SrLuO2Br (space group No. 63) was studied in DFT-PBE, where its E_f equals -2.8 eV atom⁻¹.
U5Si2B4 (space group Immm) was studied in DFT-r2SCAN, where its V/N equals 15 Å³ per atom.
Within PBE+D3, (SF3)(BF4) (space group R3m) is found to have an E_f of -2.2 eV atom⁻¹. Experimentally, (SF3)(BF4) (phase not stated) has a formation enthalpy of -2025 kJ/mol (298 K).
MgRuSn4 (space group I4/mcm) was studied in DFT-r2SCAN, where its E_f equals -0.2 eV atom⁻¹.
Within DFT-r2SCAN, Ni8FeS8 (space group No. 225) is found to have a ρ of 5.20 g/cm^3, an E_hull (compound itself excluded from the hull) of 20 meV atom⁻¹, a cohesive energy of 4.31 eV atom⁻¹ and a DOS at the Fermi level of 0.67 per eV per atom.
Within DFT-r2SCAN, α-lithium magnesium nitride (space group No. 216) is found to have a ρ of 2.47 g/cm^3, an E_hull (compound itself excluded from the hull) of -66 meV atom⁻¹ and a cohesive energy of 3.47 eV atom⁻¹. Experimentally, LiMgN (antifluorite type) has a density of 2.41 g/cm³.
Within DFT-PBEsol, Cu3Au-type ScPt3 is found to have a density of states within about 0.2 eV of the Fermi energy of 0.681 states/eV per atom, a Fermi-surface average of vF of 3.932 10⁵ m/s, a G_VRH of 109.1 GPa, a Young's modulus E in the Hill approximation of 282.3 GPa, an elastic stiffness c11 of 334.8 GPa and an elastic stiffness c12 of 174.8 GPa.
Within DFT-PBE, high-temperature clinopyroxene LiCrSi2O6 is found to have a net magnetization of 0.0 μ_B/atom.
ordered In0.5Ga0.5As0.75P0.25 (space group No. 156) (+2% biaxial strain parallel to (10-10)) was studied in DFT-PBE, where its V/N equals 27 Å³ per atom.
TcSiB (space group No. 62) was studied in DFT-r2SCAN, where its V/N equals 11 Å³ per atom.
Within DFT-r2SCAN, Cs2PdBi2 (space group No. 63) is found to have an electronic dielectric constant of 9.05.
Within DFT-PBEsol, anhydrite (calcium sulfate) (space group No. 63) is found to have a V/N of 13 Å³ per atom. In experiments on it, the volume is 12.76 Å³/atom (diffraction).